First-principles data

Crystal, Symmetry, measured, Functional, Remark, Result
La5Si2, C2/c, -, r2SCAN, -, energy above hull 16 meV/atom; cohesive energy 4.64 eV/atom; states at Fermi level 0.96 per eV per atom; unenhanced Sommerfeld coefficient 15.82 mJ/(mol K²); density 5.54 g/cm³
AuCa3Ga3Sn2, P-62m, -, r2SCAN, -, energy above hull 64 meV/atom; cohesive energy 3.35 eV/atom; states at Fermi level 0.19 per eV per atom; unenhanced Sommerfeld coefficient 4.05 mJ/(mol K²); density 6.07 g/cm³; formation energy with spin-orbit coupling -0.609 eV/atom
Rh4Sb2Sr, P42/mnm, -, r2SCAN, -, energy above hull 26 meV/atom; cohesive energy 4.64 eV/atom; states at Fermi level 0.65 per eV per atom; unenhanced Sommerfeld coefficient 10.71 mJ/(mol K²); density 9.29 g/cm³; formation energy with spin-orbit coupling -0.545 eV/atom
PdS6Ti3, R-3, -, r2SCAN, -, energy above hull 0.0 meV/atom; cohesive energy 4.97 eV/atom; states at Fermi level 0.25 per eV per atom; unenhanced Sommerfeld coefficient 5.8 mJ/(mol K²); density 4.06 g/cm³
Ca4RhAu2, R-3m, -, r2SCAN, -, energy above hull 40 meV/atom; cohesive energy 3.56 eV/atom; states at Fermi level 0.39 per eV per atom; unenhanced Sommerfeld coefficient 6.51 mJ/(mol K²); density 6.15 g/cm³; formation energy with spin-orbit coupling -0.618 eV/atom
Ca4NiGa, C2/c, -, r2SCAN, -, energy above hull 92 meV/atom; cohesive energy 2.80 eV/atom; states at Fermi level 0.62 per eV per atom; unenhanced Sommerfeld coefficient 8.82 mJ/(mol K²); density 2.75 g/cm³
IrMnTaZn, I-4m2, -, r2SCAN, -, energy above hull 61 meV/atom; cohesive energy 5.30 eV/atom; states at Fermi level 0.10 per eV per atom; unenhanced Sommerfeld coefficient 0.96 mJ/(mol K²); density 13.81 g/cm³; formation energy with spin-orbit coupling -0.357 eV/atom
NdP2Rh2, P4/nmm, -, r2SCAN, -, energy above hull 8 meV/atom; states at Fermi level 0.45 per eV per atom; unenhanced Sommerfeld coefficient 5.35 mJ/(mol K²); density 8.30 g/cm³
Mn2Pd5Si, Pbam, -, r2SCAN, -, energy above hull 12 meV/atom; cohesive energy 4.52 eV/atom; states at Fermi level 0.22 per eV per atom; unenhanced Sommerfeld coefficient 4.16 mJ/(mol K²); density 9.60 g/cm³
PtRh3V12, Pmmm, -, r2SCAN, -, energy above hull 2 meV/atom; cohesive energy 5.27 eV/atom; states at Fermi level 0.72 per eV per atom; unenhanced Sommerfeld coefficient 27.0 mJ/(mol K²); density 8.61 g/cm³; formation energy with spin-orbit coupling -0.399 eV/atom
Co2NbPd, P4/mmm, -, r2SCAN, -, energy above hull 117 meV/atom; cohesive energy 5.07 eV/atom; states at Fermi level 0.30 per eV per atom; unenhanced Sommerfeld coefficient 2.80 mJ/(mol K²); density 10.09 g/cm³
La2Mg4NiRu, Amm2, -, r2SCAN, -, energy above hull 28 meV/atom; cohesive energy 3.39 eV/atom; states at Fermi level 0.63 per eV per atom; unenhanced Sommerfeld coefficient 11.92 mJ/(mol K²); density 4.89 g/cm³
AlCa2Ni4Si3, P-4m2, -, r2SCAN, -, energy above hull 36 meV/atom; cohesive energy 4.64 eV/atom; states at Fermi level 0.59 per eV per atom; unenhanced Sommerfeld coefficient 13.9 mJ/(mol K²); density 4.63 g/cm³
Al5Rh6Zr, Cmmm, -, r2SCAN, -, energy above hull 28 meV/atom; cohesive energy 5.79 eV/atom; states at Fermi level 0.29 per eV per atom; unenhanced Sommerfeld coefficient 8.0 mJ/(mol K²); density 8.32 g/cm³
C5NZr6, C2/m, -, r2SCAN, -, energy above hull 0.0 meV/atom; cohesive energy 7.61 eV/atom; states at Fermi level 0.15 per eV per atom; unenhanced Sommerfeld coefficient 4.3 mJ/(mol K²); density 6.66 g/cm³
Sc4Co3In, P4/mmm, -, r2SCAN, -, energy above hull 1 meV/atom; cohesive energy 4.47 eV/atom; states at Fermi level 0.29 per eV per atom; unenhanced Sommerfeld coefficient 5.44 mJ/(mol K²); density 5.64 g/cm³
Sr4Zn3Ge, Pmm2, -, r2SCAN, -, energy above hull 48 meV/atom; cohesive energy 2.27 eV/atom; states at Fermi level 0.63 per eV per atom; unenhanced Sommerfeld coefficient 11.92 mJ/(mol K²); density 4.17 g/cm³
Al2Ru2Sc, P4/mbm, -, r2SCAN, -, energy above hull 86 meV/atom; cohesive energy 5.38 eV/atom; states at Fermi level 0.34 per eV per atom; unenhanced Sommerfeld coefficient 4.00 mJ/(mol K²); density 6.54 g/cm³
HfSb2Zr2, P4/mbm, -, r2SCAN, -, energy above hull 69 meV/atom; cohesive energy 5.24 eV/atom; states at Fermi level 0.44 per eV per atom; unenhanced Sommerfeld coefficient 5.20 mJ/(mol K²); density 8.93 g/cm³; formation energy with spin-orbit coupling -0.679 eV/atom
Ga5LaRu2, Immm, -, r2SCAN, -, energy above hull 90 meV/atom; cohesive energy 4.31 eV/atom; states at Fermi level 0.45 per eV per atom; unenhanced Sommerfeld coefficient 8.40 mJ/(mol K²); density 7.83 g/cm³
Sb2Si2Tm5, Cmce, -, r2SCAN, 4f levels left out, energy above hull 0.0 meV/atom; states at Fermi level 0.58 per eV per atom; unenhanced Sommerfeld coefficient 12.42 mJ/(mol K²); density 8.56 g/cm³; formation energy with spin-orbit coupling -1.042 eV/atom
La3Ni3Zn, Cmcm, -, r2SCAN, -, energy above hull 0.0 meV/atom; cohesive energy 4.19 eV/atom; states at Fermi level 0.74 per eV per atom; unenhanced Sommerfeld coefficient 12.25 mJ/(mol K²); density 7.43 g/cm³
CaGa2Bi2, R-3m, -, r2SCAN+rVV10, -, energy above hull 42 meV/atom; cohesive energy 3.04 eV/atom; states at Fermi level 0.05 per eV per atom; unenhanced Sommerfeld coefficient 0.60 mJ/(mol K²); density 6.73 g/cm³; formation energy with spin-orbit coupling -0.346 eV/atom
Cr2FO3, Imma, -, r2SCAN+U, -, energy above hull 29 meV/atom; states at Fermi level 0.29 per eV per atom; unenhanced Sommerfeld coefficient 4.08 mJ/(mol K²); density 4.73 g/cm³
Zr2Co2Sn, Cmmm, -, r2SCAN, -, energy above hull 48 meV/atom; cohesive energy 5.19 eV/atom; states at Fermi level 0.65 per eV per atom; unenhanced Sommerfeld coefficient 7.65 mJ/(mol K²); density 7.87 g/cm³; formation energy with spin-orbit coupling -0.373 eV/atom
Co4TiW, F-43m, -, r2SCAN, -, energy above hull 113 meV/atom; cohesive energy 5.28 eV/atom; states at Fermi level 0.55 per eV per atom; unenhanced Sommerfeld coefficient 7.74 mJ/(mol K²); density 10.5 g/cm³; formation energy with spin-orbit coupling -0.018 eV/atom
AuSe, I4/m, "AuSe (monoclinic, C2/m): formation enthalpy -7.9 kJ/mol (298 K)", r2SCAN+rVV10, -, energy above hull 74 meV/atom; cohesive energy 3.27 eV/atom; states at Fermi level 0.25 per eV per atom; unenhanced Sommerfeld coefficient 1.20 mJ/(mol K²); density 9.69 g/cm³; formation energy with spin-orbit coupling -0.007 eV/atom
AgGa4PdSc2, Amm2, -, r2SCAN, -, energy above hull 48 meV/atom; cohesive energy 3.90 eV/atom; states at Fermi level 0.28 per eV per atom; unenhanced Sommerfeld coefficient 5.20 mJ/(mol K²); density 7.05 g/cm³
Zr2MnOs3, R-3m, -, r2SCAN, -, energy above hull 24 meV/atom; cohesive energy 6.93 eV/atom; states at Fermi level 0.68 per eV per atom; unenhanced Sommerfeld coefficient 9.60 mJ/(mol K²); density 13.57 g/cm³; formation energy with spin-orbit coupling -0.452 eV/atom
SrIrAs2, R-3m, -, r2SCAN, -, energy above hull 99 meV/atom; cohesive energy 4.44 eV/atom; states at Fermi level 0.40 per eV per atom; unenhanced Sommerfeld coefficient 3.80 mJ/(mol K²); density 8.44 g/cm³; formation energy with spin-orbit coupling -0.769 eV/atom
HfOs2, P63/mmc, "Sommerfeld coefficient 9.81 mJ/(mol K²) (from the heat capacity, on a polycrystal)", r2SCAN, -, energy above hull 87 meV/atom; cohesive energy 7.96 eV/atom; states at Fermi level 0.85 per eV per atom; unenhanced Sommerfeld coefficient 5.97 mJ/(mol K²); density 18.74 g/cm³; formation energy with spin-orbit coupling -0.465 eV/atom
GeIn3Sr2Zn4, P-4m2, -, r2SCAN, -, energy above hull 79 meV/atom; cohesive energy 2.40 eV/atom; states at Fermi level 0.37 per eV per atom; unenhanced Sommerfeld coefficient 8.7 mJ/(mol K²); density 6.13 g/cm³